Calculated properties

formula & space group & case & functional & remark & result & measured \\
\hline
ScZr3Ni8 & R3m & - & r²SCAN & - & reflectance (450 nm) 53 %; reflectance (550 nm) 62 %; reflectance (633 nm) 70 %; reflectance (650 nm) 70 % & - \\
monoclinic BiScO3(010) deposited on cubic BAs(110) & - & - & r2SCAN+rVV10 & - & work of separation 1.57 J/m²; shortest distance across 1.38 Å & - \\
Y2BiO2 & I4/mmm & +3% uniaxial strain along [100] & AM05 & - & density of states within about 0.2 eV of the Fermi level 0.126 states/eV per atom & - \\
BaSi2 & I41/amd & - & r2SCAN-L & - & volume 25.6 Å³ per atom & BaSi2 (P-3m1): volume = 25.20 Å³/atom (diffraction) \\
SrCuAsSe3 & P21/m & - & r²SCAN & - & energy above hull 96 meV/atom; cohesive energy 3.50 eV/atom; density 5.39 g/cm³ & - \\
MgSnN2 & I-42d & Mg on the Sn site (Mg_Sn), in equilibrium with the phases into which the crystal would decompose & r2SCAN with HSE06 band edges & further charges may be stable & formation energy with Fermi level in mid gap 3.39 eV & - \\
NbCrNi6 & Pmm2 & - & r²SCAN & - & volume 11.5 Å³ per atom & - \\
scheelite-type BaWO4 & I41/a & - & r2SCAN+rVV10 & - & bulk modulus 68 GPa & bulk modulus = 57 GPa \\
K6O2BrCl & Cmmm & - & r2SCAN+rVV10 & - & formation energy -1.57 eV per atom & - \\
ScIn2AlN4 & Amm2 & - & PBEsol & - & shear modulus (Hill average) 57.69 GPa; Young's modulus (Hill average) 153.4 GPa; Poisson's ratio (Hill average) 0.330; longitudinal speed of sound in a polycrystal 6.498 km/s; transverse speed of sound in a polycrystal 3.275 km/s & - \\
YIrH6 & R-3m & - & LDA & - & elastic constant C13 53.89 GPa; elastic constant C33 155.4 GPa; elastic constant C44 45.53 GPa; Poisson's ratio (Hill average) 0.252; longitudinal speed of sound in a polycrystal 4.718 km/s; transverse speed of sound in a polycrystal 2.717 km/s & - \\
Fe5SiB2 & I4/mcm & silicon 2p core state, reference: silicon, in space group 227 & r²SCAN & - & binding energy from the Fermi level 98.80 eV; binding energy shift 0.01 eV; initial state part of the shift 0.21 eV; screening part of the shift -0.20 eV & - \\
ZnCrO4 & Cmcm & - & r²SCAN & - & electron mass (along b) 1.5 m_e; electron mass (along c) 2.2 m_e; electron mass (along a) 5.7 m_e & - \\
Hf4Fe3Ni & Pmmm & - & r²SCAN & - & resistivity times mean free path along worst axis 16.4 ×10⁻¹⁶ Ω m²; spin polarisation of current 36 % & - \\
Y5CuIn4 & P4/mmm & - & r²SCAN & - & net magnetic moment 0.00 μB per atom & - \\
Ta5WCo4 & P4/mmm & - & MACE-MPA-0 (machine-learned potential) & without LO-TO splitting & highest zone-center phonon frequency 164 cm⁻¹ & - \\
MgAl2SnO6 & R3 & - & r²SCAN & - & field gradient Vzz (Mg) 0.98 ×10²¹ V/m²; field gradient's asymmetry (Mg) 0.00; quadrupole coupling size (Mg) 4.72 MHz; highest NQR line (Mg) 1.42 MHz; field gradient Vzz (Sn) 5.67 ×10²¹ V/m²; field gradient's asymmetry (Sn) 0.00 & - \\
Ni2CuAl & Pmmm & - & r2SCAN+rVV10 & doubtful: it includes the strain energy of another functional's geometry & formation energy -0.36 eV per atom & Ni2CuAl (alloy, Pm-3m): formation enthalpy = -155.6 kJ/mol (high-temperature direct reaction calorimetry) \\
Rb2TlAlSb2 & Ibam & - & r2SCAN+rVV10 & - & electron density of states mass 1.5 m_e; effective density of conduction states at 300 K 4.7e+19 per cm³; distance to the next conduction band 0.00 eV; hole mass 0.70 m_e; hole density of states mass 2.0 m_e; effective density of valence states at 300 K 7.2e+19 per cm³ & - \\
Hg5ZnS4TeSe & Pm & - & r²SCAN & doubtful & formation energy -0.28 eV per atom & - \\
CoBe12 & I4/mmm & - & r²SCAN & - & electrons outside the atoms per formula unit 13.98 & - \\
V2O5 & C2/m & at 300 K & r2SCAN+rVV10 & - & frequency below which heat is carried (50%) 79 cm-1; frequency below which heat is carried (90%) 370 cm-1 & - \\
FrCmS2 & R-3m & - & r2SCAN+rVV10 & - & energy above hull 0.0 meV/atom; density 7.22 g/cm³; net moment 0.00 μB per formula unit; formation energy with spin-orbit coupling -1.998 eV/atom & - \\
Ta contact to H-terminated diamond(111) & - & - & r²SCAN & - & interface energy 1.56 J/m² & - \\